{"compound": "B1 MgS", "method": "DFT (PBEsol)", "average linear CTE at 300 K [10⁻⁶/K]": 14.94, "Grüneisen coefficient at a temperature of 300 K": 1.649, "CP(T = 300 K) [J/(mol K)]": 45.98, "entropy at 298.15 K [J/(mol K)]": 50.28, "experimental value": "linear thermal expansion coefficient 14.6 10⁻⁶/K (cubic), heat capacity 46 J/(mol K) (298 K), standard entropy 50.3 J/(mol K) (niningerite, 298.15 K)"}
{"compound": "CsCl-type GaIr", "space_group": "Pm-3m", "method": "DFT (PBE)", "average linear CTE at 300 K [10⁻⁶/K]": 11.09, "Grüneisen coefficient at a temperature of 300 K": 2.632, "CP(T = 300 K) [J/(mol K)]": 48.98, "entropy at 298.15 K [J/(mol K)]": 73.08}
{"compound": "NaCl-type IRb", "method": "DFT (PBEsol)", "average linear CTE at 300 K [10⁻⁶/K]": 41.66, "Grüneisen coefficient at a temperature of 300 K": 1.624, "CP(T = 300 K) [J/(mol K)]": 52.56, "entropy at 298.15 K [J/(mol K)]": 118.26, "experimental value": "linear thermal expansion coefficient 43.1 10⁻⁶/K (298 K), Grüneisen parameter 1.51 (NaCl structure, 298 K, thermal expansion data), heat capacity 53.2 J/(mol K) (298.15 K, evaluated compilation), standard entropy 118 J/(mol K) (cubic, 298 K)"}
{"compound": "rock-salt CTi", "space_group": "Fm-3m", "method": "DFT (PBE)", "average linear CTE at 300 K [10⁻⁶/K]": 6.028, "Grüneisen coefficient at a temperature of 300 K": 1.619, "CP(T = 300 K) [J/(mol K)]": 34.98, "entropy at 298.15 K [J/(mol K)]": 25.36, "experimental value": "linear thermal expansion coefficient 7.6 10⁻⁶/K (CVD fiber), heat capacity 34.3 J/(mol K) (298.15 K), standard entropy 24.3 J/(mol K) (B1, 298 K)"}
{"compound": "FeReTi2", "space_group": "P4/mmm", "method": "DFT (PBEsol)", "average linear CTE at 300 K [10⁻⁶/K]": 6.688, "Grüneisen coefficient at a temperature of 300 K": 1.601, "CP(T = 300 K) [J/(mol K)]": 93.48, "entropy at 298.15 K [J/(mol K)]": 109.04}
{"compound": "C2HfTa", "space_group": "P4/mmm", "method": "PET-OMAD-S (machine-learned potential)", "average linear CTE at 300 K [10⁻⁶/K]": 5.941, "Grüneisen coefficient at a temperature of 300 K": 1.780, "CP(T = 300 K) [J/(mol K)]": 74.92, "entropy at 298.15 K [J/(mol K)]": 81.24, "experimental value": "C2HfTa (alloy, Fm-3m): linear thermal expansion coefficient 7.41 10⁻⁶/K (95.7% dense, 298 to 2273 K)"}
{"compound": "BaSrCd4As4", "space_group": "C2/m", "method": "DFT (PBEsol)", "average linear CTE at 300 K [10⁻⁶/K]": 14.27, "Grüneisen coefficient at a temperature of 300 K": 1.440, "CP(T = 300 K) [J/(mol K)]": 246.8, "entropy at 298.15 K [J/(mol K)]": 426.3}
{"compound": "fcc Ca", "space_group": "Fm-3m", "method": "DFT (LDA)", "average linear CTE at 300 K [10⁻⁶/K]": 18.95, "Grüneisen coefficient at a temperature of 300 K": 0.986, "CP(T = 300 K) [J/(mol K)]": 25.49, "entropy at 298.15 K [J/(mol K)]": 41.45, "experimental value": "linear thermal expansion coefficient 23 10⁻⁶/K (273 K), Grüneisen parameter 1.09 (298 K, heat capacity taken from Debye model, expansion and bulk modulus), heat capacity 25.31 J/(mol K) (α, 298.15 K), standard entropy 41.42 J/(mol K) (α, 298.15 K)"}
{"compound": "rock-salt ScSe", "space_group": "Fm-3m", "method": "DFT (PBEsol)", "average linear CTE at 300 K [10⁻⁶/K]": 14.16, "Grüneisen coefficient at a temperature of 300 K": 1.920, "CP(T = 300 K) [J/(mol K)]": 49.20, "entropy at 298.15 K [J/(mol K)]": 69.66}
{"compound": "ordered Hf0.5Ti0.5B2", "space_group": "Pmmm", "method": "DFT (PBEsol)", "average linear CTE at 300 K [10⁻⁶/K]": 4.761, "Grüneisen coefficient at a temperature of 300 K": 1.334, "CP(T = 300 K) [J/(mol K)]": 46.41, "entropy at 298.15 K [J/(mol K)]": 34.92}
{"compound": "Cu3Li", "space_group": "Pm-3m", "method": "DFT (PBEsol)", "average linear CTE at 300 K [10⁻⁶/K]": 17.50, "Grüneisen coefficient at a temperature of 300 K": 1.756, "CP(T = 300 K) [J/(mol K)]": 92.20, "entropy at 298.15 K [J/(mol K)]": 113.68}
{"compound": "LiAg3", "space_group": "Pm-3m", "method": "DFT (PBEsol)", "average linear CTE at 300 K [10⁻⁶/K]": 18.78, "Grüneisen coefficient at a temperature of 300 K": 1.964, "CP(T = 300 K) [J/(mol K)]": 97.36, "entropy at 298.15 K [J/(mol K)]": 144.84}
{"compound": "Pd", "space_group": "Fm-3m", "method": "DFT (LDA)", "average linear CTE at 300 K [10⁻⁶/K]": 9.594, "Grüneisen coefficient at a temperature of 300 K": 2.244, "CP(T = 300 K) [J/(mol K)]": 25.46, "entropy at 298.15 K [J/(mol K)]": 35.05, "experimental value": "linear thermal expansion coefficient 11.9 10⁻⁶/K (273 to 373 K, mean, from total elongation 0-100 °C), Grüneisen parameter 2.18 (at normal volume (V/V0 = 1)), heat capacity 26 J/(mol K) (300 K), standard entropy 37.6 J/(mol K) (298.15 K, evaluated compilation)"}
{"compound": "BaBi2Mg2", "space_group": "C2/m", "method": "DFT (PBEsol)", "average linear CTE at 300 K [10⁻⁶/K]": 14.39, "Grüneisen coefficient at a temperature of 300 K": 1.274, "CP(T = 300 K) [J/(mol K)]": 122.25, "entropy at 298.15 K [J/(mol K)]": 216.50}
{"compound": "Li4SeS", "space_group": "P4/mmm", "method": "DFT (PBEsol)", "average linear CTE at 300 K [10⁻⁶/K]": 22.88, "Grüneisen coefficient at a temperature of 300 K": 1.223, "CP(T = 300 K) [J/(mol K)]": 130.86, "entropy at 298.15 K [J/(mol K)]": 134.28}
{"compound": "ordered BeTe0.5S0.5", "space_group": "P-4m2", "method": "DFT (PBEsol)", "average linear CTE at 300 K [10⁻⁶/K]": 7.361, "Grüneisen coefficient at a temperature of 300 K": 0.900, "CP(T = 300 K) [J/(mol K)]": 39.60, "entropy at 298.15 K [J/(mol K)]": 42.34}